Computed values

Compound, Space group, Case, Functional, Remark, Result, experiment
NbSb2, "I4/mcm, no. 140", -, r²SCAN, -, total DOS at the Fermi energy calculated with SOC 0.63 per eV per atom, -
WNaF6, "C2/m, no. 12", -, r2SCAN+U, -, n-type DOS effective mass 16 m₀; conduction band effective density of states Nc at room temperature 1.6e+21 cm⁻³; energy of the next same-spin conduction band above the lowest conduction band 0.00 eV; energy offset to the CBM of the other spin channel 0.48 eV; density-of-states mass md* for holes 19 m₀; effective density of states in the valence band at room temperature 2.1e+21 cm⁻³, -
Sr2CoPdAs4, Amm2, -, r²SCAN, -, g(EF) 0.33 per eV per atom, -
kappa-Mo4Zr9B, -, -, r²SCAN, -, n(Zr 4d) per atom summed over filled states 3.0; occupied Zr 4d band center relative to the Fermi level -1.63 eV; n(Mo 4d) per atom summed over filled states 5.3; occupied Mo 4d band center relative to the Fermi level -2.06 eV; n(B 2p) per atom summed over filled states 2.7; occupied B 2p band center relative to the Fermi level -2.17 eV, -
Ag3Br2Cl2, "P-1, no. 2", -, r2SCAN+rVV10, -, "width of the photon-energy range with hyperbolic dispersion 1.18 eV; mean ε2 over 800–2500 nm (interband only, no Drude term) 11", -
BeF2(10-10) covered by NiGe(011), -, -, r2SCAN+rVV10 with HSE06 band edges, this method failed a lab check: a barrier's change between two metals on one substrate, ΦBn 3.23 eV; ΦBp 7.83 eV, -
Sn3Eu2O8, "C2/m, no. 12", -, r²SCAN, -, net magnetization 0.00 μB/atom, -
Nb6EuK2F18, "R-3, no. 148", -, r²SCAN, -, mean atoms-in-molecules (AIM) basin volume for K 20.2 Å³; mean atoms-in-molecules (AIM) basin volume for Eu 18.6 Å³; mean atoms-in-molecules (AIM) basin volume for Nb 12.4 Å³; mean atoms-in-molecules (AIM) basin volume for F 15.1 Å³, -
AlZnMg2, "Cm, no. 8", -, r²SCAN, -, "width of the photon-energy range with hyperbolic dispersion 0.00 eV; mean ε2 over 800–2500 nm (interband only, no Drude term) 65", -
Lu5Sn3, P63/mcm, -, HSE06+D3, -, a-axis lattice constant 8.627 Å; unit-cell parameter c 6.261 Å, -
GaAl2InP3As, "Pm, no. 6", -, HSE06, -, vt (polycrystal) 3.450 km/s; elastic Debye temperature θD 406.0 K, -
cubic La(111) grown on Li2S(110), -, -, r2SCAN+rVV10, this method failed a lab check: work of separation, work of separation (WoS) 0.97 J m-2, -
VUSe3, "Pnma, no. 62", -, r²SCAN, -, E_hull 0.0 meV per atom; cohesive energy Ec 4.95 eV/atom; mass density 7.72 g/cc; SOC-corrected formation energy -1.396 eV/atom, -
quartz (SiO2), "P3_221, no. 154", Cu_i–Hf_Si, r²SCAN, the host may rearrange around Hf_Si–Cu_i(-1), metastable (0/−1) acceptor level above the valence band 4.09 eV, -
skippenite (Bi2Se2Te), -, shear strain of +3.6% between the [1-100] and [11-20] directions, LDA, without LO-TO splitting, top zone-centre optical mode 171 cm-1, "unstrained Bi2Se2Te (rhombohedral tetradymite-type, R-3m): highest zone-centre phonon = 159 cm⁻¹ (300 K, polarised micro-Raman)"
VBaPO6, "P312, no. 149", lattice parameters set to BaVAsO6 values, PBEsol, doubtful, one-third of the trace of the high-frequency dielectric tensor 4.727; polarization-averaged long-wavelength refractive index 2.174, -
Zn3SrSb3, "P6_3/m, no. 176", -, r2SCAN+rVV10, -, average net Bader charge per Sr atom 1.44 e; average net Bader charge per Zn atom 0.21 e; average net Bader charge per Sb atom -0.69 e, -
YPt5Sn2, Immm, -, r²SCAN, -, unscreened free-carrier plasma energy ħω_p 4.22 eV; lowest bare plasma energy over all polarisations 2.58 eV; lowest volume plasmon energy Ep 13.07 eV; plasmonic FOM (−Re ε/Im ε) at 633 nm 0.01; solar energy absorption of an opaque layer 43 %; light transmittance τv of a 10 nm layer 26 %, -
Rh3V, "Pmmn, no. 59", -, r²SCAN, -, "width of the photon-energy range with hyperbolic dispersion 0.00 eV; mean ε2 over 800–2500 nm (interband only, no Drude term) 67", -
NaLi3Au4Br8, R-3m, +2.4% biaxial strain in the (0001) plane, PET-MAD-S 1.6 (machine-learned potential), -, "strain energy 2.145 meV per atom; average in-plane normal stress (+ tensile, − compressive) 0.489 GPa", -
La2PSb, "P4/mmm, no. 123", -, HSE06, without LO-TO splitting, top zone-centre optical mode 163 cm-1, -
MoSrSbO6, "P-31c, no. 163", -, r2SCAN+U, -, bulk elastic modulus 97 GPa, -
Co3FeMg2, "R-3m, no. 166", "point defect Ni_Co, on 1 of 12 sublattice sites", PBEsol, -, substitution energy -0.24 eV, -
C12H8Ag2FeN8, "C2/c, no. 15", -, r2SCAN+rVV10, -, n-type DOS effective mass 7.5 m₀; conduction band effective density of states Nc at room temperature 5.1e+20 cm⁻³; ΔE to next CB 0.00 eV; hole effective mass 8.8 m₀; density-of-states mass md* for holes 8.7 m₀; effective density of states in the valence band at room temperature 6.4e+20 cm⁻³, -
RbNa2As, Pmmn, -, r2SCAN+rVV10, -, E_hull 13 meV per atom; cohesive energy Ec 2.04 eV/atom; mass density 2.76 g/cc, -
AuV2C, "R-3m, no. 166", -, r²SCAN, -, "width of the photon-energy range with hyperbolic dispersion 0.00 eV; mean ε2 over 800–2500 nm (interband only, no Drude term) 33", -
MoVSr2O6, "Fmm2, no. 42", -, r2SCAN+U, -, ΔE to next VB (same spin) 0.00 eV, -
AgSr2SbO6, "P2_1/c, no. 14", -, r2SCAN + spin-orbit coupling, "The undoped crystal's own electrons and holes change the coefficient by 10 μV/K or more up to 10¹⁸ per cm³ at 900 K, and the second set's often at heavier doping and lower temperature too. Those values hang on the gap, and on giving electrons and holes the same relaxation time. r2SCAN usually makes a gap too narrow", "intrinsic Seebeck coefficient along the direction of highest electrical conductivity at 900 K -550 uV/K; S (undoped, second-best conducting axis, 900 K) 616 uV/K; Seebeck coefficient S of the undoped material at 900 K along the principal axis of lowest conductivity 811 uV/K", -
Sr5Si3, I4/mcm, -, HSE06 + spin-orbit coupling, -, intrinsic σ/τ at room temperature 14 ×10¹⁸ per Ω m s; intrinsic σ/τ at 600 K 18 ×10¹⁸ per Ω m s; intrinsic σ/τ at 900 K 23 ×10¹⁸ per Ω m s, -
AgZn3(CO3)4, C2, -, r²SCAN, "may be too low, without LO-TO splitting", maximum phonon frequency 1581 cm-1, -
CsHSO4, "P2_1/c, no. 14", -, r2SCAN + spin-orbit coupling, -, r2SCAN band gap with spin-orbit coupling 6.24 eV, -
TaFe3Ba3Si2O14, "P321, no. 150", temperature: 600 K, r2SCAN+U, -, lattice contribution to the thermal conductivity 1.3 W m⁻¹ K⁻¹; lattice thermal conductivity κl in the absence of isotopic disorder 1.3 W m⁻¹ K⁻¹; phonon thermal conductivity κph in grains of size 100 nm 1.2 W m⁻¹ K⁻¹; phonon thermal diffusivity Dph 0.52 mm²/s; CV 2.60 MJ/(m³ K); heat-capacity-weighted anharmonic linewidth (% of frequency) 6.7, -